First-principles data

self-consistent phonons (a learned potential corrected by r2SCAN, on DFT's structure as the potential relaxed it when warm) gives trigonal LaSr2P2H in P-3m1 (temperature: 300) a lowest static frequency in the superlattice at 300 K by SCPH in a potential corrected to r2SCAN of 27 cm⁻¹, a static frequency of the softest mode that doubles the cell at 300 K by SCPH in a potential corrected to r2SCAN of 27 cm⁻¹, a static frequency of the lowest optical mode at Γ at 300 K by SCPH in a potential corrected to r2SCAN of 73 cm⁻¹, an anharmonicity σ at 300 K by SCPH in a potential corrected to r2SCAN of 0.24, a volume at 300 K by SCPH in a potential corrected to r2SCAN of 27.60 Å³ per atom and a vibrational free energy at 300 K by SCPH in a potential corrected to r2SCAN of -14.0 meV per atom. self-consistent phonons (a learned potential corrected by r2SCAN+rVV10, on DFT's structure as the potential relaxed it when warm) predicts that cubic LiAt in Fm-3m (temperature: 300) has a lowest static frequency in the superlattice at 300 K by SCPH in a potential corrected to r2SCAN of 21 cm⁻¹, a static frequency of the softest mode that doubles the cell at 300 K by SCPH in a potential corrected to r2SCAN of 34 cm⁻¹, a static frequency of the lowest optical mode at Γ at 300 K by SCPH in a potential corrected to r2SCAN of 132 cm⁻¹, a static frequency of the lowest optical mode at Γ, if it's polar, at 300 K by SCPH in a potential corrected to r2SCAN of 132 cm⁻¹, an anharmonicity σ at 300 K by SCPH as relaxed by a learned potential corrected to r2SCAN+rVV10 of 0.46 and a vibrational free energy at 300 K by SCPH in a potential corrected to r2SCAN of -63.1 meV per atom. self-consistent phonons (a learned potential corrected by r2SCAN, on DFT's structure as the potential relaxed it when warm) gives trigonal Sr2SF2 in P-3m1 (temperature: 300) a lowest static frequency in the superlattice at 300 K by SCPH in a potential corrected to r2SCAN of 36 cm⁻¹, a static frequency of the softest mode that doubles the cell at 300 K by SCPH in a potential corrected to r2SCAN of 62 cm⁻¹, a static frequency of the lowest optical mode at Γ at 300 K by SCPH in a potential corrected to r2SCAN of 100 cm⁻¹, an anharmonicity σ at 300 K by SCPH in a potential corrected to r2SCAN of 0.27, a volume at 300 K by SCPH in a potential corrected to r2SCAN of 21.03 Å³ per atom and a vibrational free energy at 300 K by SCPH in a potential corrected to r2SCAN of -10.8 meV per atom. self-consistent phonons (a learned potential corrected by r2SCAN, on DFT's structure as the potential relaxed it when warm) gives trigonal MgSrAsH in P3m1 (temperature: 300) a lowest static frequency in the superlattice at 300 K by SCPH in a potential corrected to r2SCAN of 40 cm⁻¹, a static frequency of the softest mode that doubles the cell at 300 K by SCPH in a potential corrected to r2SCAN of 67 cm⁻¹, a static frequency of the lowest optical mode at Γ at 300 K by SCPH in a potential corrected to r2SCAN of 93 cm⁻¹, a static frequency of the lowest optical mode at Γ, if it's polar, at 300 K by SCPH in a potential corrected to r2SCAN of 93 cm⁻¹, an anharmonicity σ at 300 K by SCPH in a potential corrected to r2SCAN of 0.30 and a volume at 300 K by SCPH in a potential corrected to r2SCAN of 20.70 Å³ per atom. self-consistent phonons (a learned potential corrected by r2SCAN+rVV10, on DFT's structure as the potential relaxed it when warm) gives BaSnS3 in Pnma (temperature: 300) a lowest static frequency in the superlattice at 300 K by SCPH in a potential corrected to r2SCAN of 27 cm⁻¹, a static frequency of the softest mode that doubles the cell at 300 K by SCPH in a potential corrected to r2SCAN of 27 cm⁻¹, a static frequency of the lowest optical mode at Γ at 300 K by SCPH in a potential corrected to r2SCAN of 47 cm⁻¹, an anharmonicity σ at 300 K by SCPH in a potential corrected to r2SCAN+rVV10 of 0.22, a volume at 300 K by SCPH in a potential corrected to r2SCAN of 24.72 Å³ per atom and a vibrational free energy at 300 K by SCPH in a potential corrected to r2SCAN of -19.2 meV per atom. self-consistent phonons (a learned potential corrected by r2SCAN, on DFT's structure as the potential relaxed it when warm) gives SrBeAsH in P3m1 (temperature: 300) a lowest static frequency in the superlattice at 300 K by SCPH in a potential corrected to r2SCAN of 53 cm⁻¹, a static frequency of the softest mode that doubles the cell at 300 K by SCPH in a potential corrected to r2SCAN of 93 cm⁻¹, a static frequency of the lowest optical mode at Γ at 300 K by SCPH in a potential corrected to r2SCAN of 141 cm⁻¹, a static frequency of the lowest optical mode at Γ, if it's polar, at 300 K by SCPH in a potential corrected to r2SCAN of 141 cm⁻¹, an anharmonicity σ at 300 K by SCPH in a potential corrected to r2SCAN of 0.32 and a volume at 300 K by SCPH in a potential corrected to r2SCAN of 16.66 Å³ per atom. self-consistent phonons (a learned potential corrected by r2SCAN, on DFT's structure as the potential relaxed it when warm) gives trigonal AlBaGeH in P3m1 (temperature: 300) a lowest static frequency in the superlattice at 300 K by SCPH in a potential corrected to r2SCAN of 41 cm⁻¹, a static frequency of the softest mode that doubles the cell at 300 K by SCPH in a potential corrected to r2SCAN of 68 cm⁻¹, a static frequency of the lowest optical mode at Γ at 300 K by SCPH in a potential corrected to r2SCAN of 105 cm⁻¹, a static frequency of the lowest optical mode at Γ, if it's polar, at 300 K by SCPH in a potential corrected to r2SCAN of 105 cm⁻¹, an anharmonicity σ at 300 K by SCPH in a potential corrected to r2SCAN of 0.31 and a volume at 300 K by SCPH in a potential corrected to r2SCAN of 21.88 Å³ per atom. Experimentally, it has a volume of 21.32 Å³/atom (300 K, diffraction). self-consistent phonons (a learned potential corrected by r2SCAN, on DFT's structure as the potential relaxed it when warm) predicts that tetragonal ZrO5S in I-4m2 (temperature: 300) has a lowest static frequency in the superlattice at 300 K by SCPH in a potential corrected to r2SCAN of 35 cm⁻¹, a static frequency of the softest mode that doubles the cell at 300 K by SCPH in a potential corrected to r2SCAN of 59 cm⁻¹, a static frequency of the lowest optical mode at Γ at 300 K by SCPH in a potential corrected to r2SCAN of 35 cm⁻¹, an anharmonicity σ at 300 K by SCPH in a potential corrected to r2SCAN of 0.22, a volume at 300 K by SCPH in a potential corrected to r2SCAN of 12.78 Å³ per atom and a vibrational free energy at 300 K by SCPH in a potential corrected to r2SCAN of 64.5 meV per atom.